Calculated properties

At the HSE06+D3(BJ) level, rhombohedral HfS2 (hafnium disulfide) [R-3m] shows a calculated E_gap of 1.77 eV. Measurements on HfS2 (1T octahedral layered, P-3m1) find a band gap of 1.96 eV.
At the r²SCAN level, Y4InGa3 [Pmm2] shows a second-order elastic constant C11 of 118 GPa, a second-order elastic constant C12 of 52.2 GPa, a second-order elastic constant C13 of 36.3 GPa, a second-order elastic constant C22 of 107 GPa, a second-order elastic constant C23 of 41.2 GPa and a second-order elastic constant C33 of 140 GPa.
At the r²SCAN level, the 119Sn Mössbauer spectrum of TiRu4Sn3 [I4/mmm] shows a mean IS (vs. CaSnO3 or SnO2) of 1.24 mm/s.
At the HSE06 level, monoclinic Gd11Y5O24(21-1) [C2] (terminated by 3 O over 3 O, 3 O, 3 O and Gd5Y, from the bulk band edges) shows a surface electron affinity (EA) of 1.36 eV.
According to r²SCAN+rVV10, monoclinic Cd2As3I [C2/c] (T/K = 600) has a lattice thermal conductivity along the a axis of 0.86 W/m-K, a LTC along the b-axis of 0.79 W/m-K and a LTC along the c-axis of 0.75 W/m-K.
According to r²SCAN+rVV10, monoclinic AsP3 [Cm] has a principal EFG component V_zz at the As site of -11.7 ×10²¹ V/m², an asymmetry parameter η of the As EFG tensor of 0.17, a modulus of the arsenic nuclear quadrupole coupling e²Qq/h of 87.8 MHz and a highest nuclear quadrupole resonance frequency of arsenic of 44.1 MHz.
At the r²SCAN level, tetragonal Mg4Au3Ga [P4/mmm] shows a mean atomic volume of 17.8 Å³ per atom.
According to r²SCAN+SOC, conduction electrons in orthorhombic NaPd3Si2 [Imm2] (remark: The undoped crystal's own electrons and holes change the coefficient by 10 μV/K or more up to 10²¹ per cm³ at 300 K, up to 10²¹ at 600 K and up to 10²¹ at 900 K, and the second set's often at heavier doping and lower temperature too. Those values hang on the overlap, and on giving electrons and holes the same relaxation time. HSE06 gives these bands no gap) has an absolute Seebeck coefficient S(T = 600 K) at doping level N = 1e+18 cm⁻³ of -14 μV K⁻¹, an absolute Seebeck coefficient S(T = 600 K) at doping level N = 1e+19 cm⁻³ of -14 μV K⁻¹, an absolute Seebeck coefficient S(T = 600 K) at doping level N = 1e+20 cm⁻³ of -14 μV K⁻¹ and an absolute Seebeck coefficient S(T = 600 K) at doping level N = 1e+21 cm⁻³ of -11 μV K⁻¹.
According to r²SCAN, Y3Au2Ga9 [Immm] has a formation energy from the elements of -0.59 eV atom⁻¹.
At the PBEsol level, the (210) surface of Mg2(BO3)F [Pnma] shows a specific surface energy of 0.73 J m⁻².
According to PBEsol, tetragonal CrPtPd6 [P4/mmm] has a speed of sound (shear waves, polycrystal) of 2.362 km s⁻¹ and a θ_D from the mean sound velocity of 324.8 K.
According to r²SCAN, tetragonal SrCoSn3 [I4mm] has a number of electrons in occupied 3d states per Co atom of 8.1, a centre of gravity of the occupied Co 3d states with respect to the Fermi energy of -1.33 eV, a number of electrons in occupied 5s states per Sn atom of 1.6, a centre of gravity of the occupied Sn 5s states with respect to the Fermi energy of -7.21 eV, a number of electrons in occupied 5p states per Sn atom of 2.9 and a centre of gravity of the occupied Sn 5p states with respect to the Fermi energy of -2.77 eV.
According to r²SCAN, tetragonal PbSiS4 [I-4] has an elastic tensor component C13 of 19.10 GPa, an elastic tensor component C33 of 32.77 GPa, an elastic tensor component C44 of 19.00 GPa, an isotropic Poisson ratio (VRH) of 0.250, a polycrystalline longitudinal sound velocity of 2.928 km s⁻¹ and a speed of sound (shear waves, polycrystal) of 1.691 km s⁻¹.
At the HSE06 with spin-orbit coupling where it matters, over all directions level, orthorhombic LaP3O9 (lanthanum metaphosphate) [C2221] shows an electron effective mass m* of 0.58 mₑ.
At the r²SCAN level, hexagonal BaPt2Ga [P63/mmc] shows a 5d-projected local density of states at the Fermi level per eV per barium atom of 0.31, a 5d-projected local density of states at the Fermi level per eV per platinum atom of 0.23, a 4s-projected local density of states at the Fermi level per eV per gallium atom of 0.065 and a 4p-projected local density of states at the Fermi level per eV per gallium atom of 0.42.
At the LAK level, monoclinic Sr2As3P3 [Cm] shows a formation energy from the elements of -0.67 eV atom⁻¹.